First-principles data

Co3Ni (space group P63/mmc, No. 194) was studied in DFT-r2SCAN, where its density equals 9.23 g/cm³, its E_coh equals 4.70 eV atom⁻¹ and its density of states at the Fermi energy equals 0.50 per eV per atom. TaWMo2Si2Ge6 (space group Imm2, No. 44) was studied in DFT (LDA), where its density of states within about 0.4 eV of the Fermi energy equals 0.307 states/eV per atom. Tl3TaS4 (space group I-43m, No. 217) was studied in HSEsol, where its computed energy gap equals 3.14 eV. Experiment gives it a band gap of 2.6 eV. Within DFT-r2SCAN, ScF3 (scandium trifluoride) (space group P6/mmm, No. 191) is found to have a Fröhlich coupling constant α for electrons of 9.01, a Fröhlich polaron coupling constant for holes of 12.3 and an average ħω_LO of 65 meV. Within G0W0@r2SCAN, hexagonal tantalum diboride is found to have a τe at 2 eV (G₀W₀) of 9.4 fs, a G0W0 electron inelastic scattering length at 2 eV of 9.0 nm, a G0W0 electron inelastic scattering length at 5 eV of 2.1 nm, a hot-hole lifetime at 2 eV (G0W0) of 13.0 fs and an inelastic mean free path (IMFP) of 2 eV holes from G₀W₀ of 11.7 nm. Within DFT-r2SCAN, YAgSeS (space group Cmm2) is found to have a vibrational free energy at 50 K of 25 meV/atom, a vibrational free energy at 100 K of 19 meV/atom, a vibrational free energy at 200 K of -5 meV/atom, a vibrational free energy at 298 K of -40 meV/atom, a vibrational free energy at 600 K of -192 meV/atom and a vibrational free energy at 1000 K of -453 meV/atom. Within DFT-HSE06, Ba2Sr2AsSbBr2 (space group P2/m) (remark: doubtful) is found to have a hole effective mass mh* harmonically averaged over directions of 0.662 m_0. Fe2GeO4 (space group Fd-3m) was studied in r2SCAN+U, with PBEsol+U's ε∞, where its highest optical phonon frequency for q → 0 including the nonanalytic term equals 743 cm-1. Y4Pt2Zn (space group R-3m, No. 166) was studied in DFT-r2SCAN, where its average volume per atom equals 23.9 Å3/atom. Within DFT-HSE06, BaCaAsCl (space group R3m, No. 160) is found to have a computed energy gap of 1.87 eV. Within revPBE, Ag2In2GeSe6 (space group Cc) is found to have an average volume per atom of 29.2 Å3/atom. Measurements on Ag2In2GeSe6 (Cc) find a volume of 25.76 Å³/atom (diffraction). Within r2SCAN+rVV10, CuC4N2H4Cl2 (space group C2/m) is found to have a modulus of rigidity of 15.0 GPa, a Young's modulus of 38.3 GPa, a ν of 0.27, a density of 2.44 g/cm³, a K of 21.9 GPa and a universal elastic anisotropy index of 4.1. MgScTi (space group P3m1, No. 156) was studied in optPBE-vdW, where its density of states within about 0.2 eV of the Fermi energy equals 1.099 states/eV per atom, its average vF equals 1.609 10⁵ m/s, its unscreened plasma energy averaged over polarisation directions equals 2.165 eV, its Drude plasma frequency for light polarized in the basal plane equals 2.319 eV, its free-carrier plasma energy in the c direction equals 1.819 eV and its direction-averaged ρλ equals 21.97 10⁻¹⁶ Ω m². A neutral nitrogen vacancy defect (v_{N}) (next to 3 Al and 1 In) in ScInAl2N4 (space group P3m1, No. 156) (relative to the pure elements, supercell of 32 atoms) was studied in DFT-r2SCAN, where its ΔEf equals 4.76 eV. Within r2SCAN shifted to the HSE06 gap, RhOF (space group P21, No. 4) is found to have a computed absorption onset energy minus bandgap of 0.20 eV, a threshold energy for direct absorption of 10 per micrometer of 1.78 eV, a direct contribution to the absorption coefficient at 589 nm of 63 per μm and a limiting efficiency of a 0.5-micrometre-thick solar cell based on the direct absorption spectrum of 24.6 %. CaGa2O4 (calcium gallate) (space group P21/c, No. 14) (T = 600 K) was studied in DFT-r2SCAN, where its intragranular κ_lat along the a axis (grain size 100 nm) equals 1.3 W/(m K), its lattice contribution to the thermal conductivity along b within one grain of size 100 nm equals 1.4 W/(m K) and its c-axis lattice thermal conductivity of a single 100 nm grain equals 1.5 W/(m K). CO2 (carbon dioxide) (space group P42/mnm, No. 136) was studied in rev-vdW-DF2, where its density equals 1.64 g/cm³ and its signed distance to the hull of all other phases (positive above) equals 7 meV/atom. When CO2 (dry ice, Pa-3) is measured, the density is 1560 kg/m³. Na2Tm2B2TeO10 (space group P21/c, No. 14) (T = 300 K) was studied in DFT-r2SCAN, where its intragranular κ_lat along the a axis (grain size 100 nm) equals 2.1 W/(m K), its lattice contribution to the thermal conductivity along b within one grain of size 100 nm equals 2.3 W/(m K) and its c-axis lattice thermal conductivity of a single 100 nm grain equals 3.4 W/(m K). Within DD-RSH-CAM, a carbon substitutional on oxygen (C_{O}) in θ-aluminum oxide (lattice site 4i, frac. coords [0.5, 0, 0.76]) (remark: further charges may be stable) is found to have a spectral width of the emission at T = 300 K (e⁻ capture, initial q = +1) of 0.96 eV. Within r2SCAN+rVV10, C10H4F2 (space group P21/c, No. 14) is found to have a K0 of 12 GPa. MgGeN2 (magnesium germanium nitride) (space group R-3m, No. 166) (under biaxial strain of +3% in the (10-10) plane, other dimensions fixed) was studied in PET-OMAD-S (machine-learned potential), where its strain energy equals 24.55 meV/atom and its mean in-plane stress σ∥ (positive = tensile) equals 12.96 GPa. Sr2Ga3Al5 (space group P-4m2, No. 115) was studied in PET-MAD-S 1.6 (machine-learned potential), where its c44 equals 34.48 GPa, its Poisson's ratio from the Hill-averaged bulk and shear moduli equals 0.260, its longitudinal wave speed cL in a polycrystal equals 4.880 km s⁻¹, its aggregate shear-wave velocity VS equals 2.781 km s⁻¹ and its Debye temperature derived from elastic moduli equals 330.8 K. C20H22CdN8O6(012) (space group P-1, No. 2) (terminated by H (out of CH) over H (out of CNH), C (out of C2N), H (out of CH), H, N (out of O2NH), H, C (out of CH), C, H (out of CH), H, O2H (out of O2NH), H, C (out of CH), CN (out of C2N), CN (out of CNH), CO, C, NH, C (out of CH) and CdC2H2, from the bulk band edges) was studied in r2SCAN+rVV10, where its VBM depth below vacuum equals 5.03 eV. Within r2SCAN + spin-orbit coupling, n-type carriers in Ga2O3 (gallium(III) oxide) (space group Pbcn, No. 60) is found to have a thermopower S with 1e+18 carriers/cm³ at 900 K of -454 μV K⁻¹, a thermopower S with 1e+19 carriers/cm³ at 900 K of -260 μV K⁻¹ and a thermopower S with 1e+20 carriers/cm³ at 900 K of -99 μV K⁻¹. Within PET-MAD-S 1.6 (machine-learned potential), a neutral Ca vacancy (12-fold site) in Ca3Pt2Ga9 (space group C2/m) (28-atom cell, from the pure elements) is found to have a ΔEf of 2.20 eV. Within HSE12, AuBiTe2 (space group R-3m, No. 166) is found to have a min. optical phonon freq. at Γ (imag. as negative) of 31.08 cm-1. Within r2SCAN+rVV10, Tl4PuS4 (space group C2/m, No. 12) is found to have a Bader volume averaged over Tl sites of 30.0 Å3, a Bader volume averaged over Pu sites of 19.0 Å3 and a Bader volume averaged over S sites of 27.3 Å3. a Pt (111)/In2O3 (01−12) (corundum structure) stack was studied in r2SCAN+rVV10 with HSE06 band edges, where its barrier height ΦBn equals 0.31 eV. W2AlC (space group P63/mmc) was studied in DFT-PBEsol, where its min. optical phonon freq. at Γ (imag. as negative) equals 55.33 cm-1. MgMn2(PO4)2 (space group C2, No. 5) was studied in r2SCAN+U, where its hole mass mh at 3 degrees from [101] equals 0.80 m_0, its mh* (∥ b) equals 13 m_0 and its hole mass mh at 4 degrees from [10−1] equals 24 m_0. B20-type manganese monogermanide was studied in DFT-r2SCAN, where its highest phonon frequency ω_max equals 273 cm-1, its mean vibrational frequency equals 166 cm-1, its Debye temperature from the mean phonon frequency equals 318 K, its maximum phonon gap width Δω_max equals 0 cm-1, its zero-point energy correction equals 30.9 meV/atom and its cv at 298 K equals 0.369 J/g·K. La2Pd4AgSn3 (space group P-4m2, No. 115) was studied in DFT-r2SCAN, where its R(450 nm) equals 36 %, its R(550 nm) equals 49 %, its R(633 nm) equals 53 % and its R(650 nm) equals 53 %.